With PBEsol, we obtain for BaSi (Cmcm) a unit-cell parameter a of 4.950 Å, a b-axis length of 11.89 Å, a length of lattice vector c of 4.081 Å, a calculated density of 4.573 g/cc and a mean nearest-neighbour (NN) spacing of 2.910 Å. In the lab, BaSi (Cmcm) shows a = 5.028, b = 11.929, c = 4.131 Å (diffraction, on the paper's own axes) and a density of 4.433 g/cm³ (X-ray). Calculations on hexagonal La₂O₃ (at 8 GPa) with PBEsol yield a unit-cell parameter a of 3.873 Å, a length of lattice vector c of 5.795 Å, a calculated density of 7.188 g/cc, a mean nearest-neighbour (NN) spacing of 2.387 Å, a shortest bond length from La to its first coordination sphere of 2.325 Å and a longest La–neighbour distance in the first coordination sphere of 2.634 Å. In the lab, La2O3 (P-3m1) at ambient pressure shows a density of 6.51 g/cm³ (theoretical full density). In the lab, La2O3 (hexagonal, P-3m1) at ambient pressure shows a = 3.94, c = 6.13 Å. Calculations on potassium zinc lanthanum hydride (KZnLaH₆) (P3m1, trigonal) with PBEsol yield a unit-cell parameter a of 5.175 Å and a length of lattice vector c of 4.189 Å. Calculations on vacancy-ordered double perovskite Cs₂TeCl₆ (Fm3̄m, cubic) with PBEsol yield a unit-cell parameter a of 10.43 Å, a calculated density of 3.544 g/cc and a mean nearest-neighbour (NN) spacing of 2.806 Å. Measurements on it find a = 10.47 Å (K2PtCl6 type (J1_1)) and a density of 3.51 g/cm³ (cubic).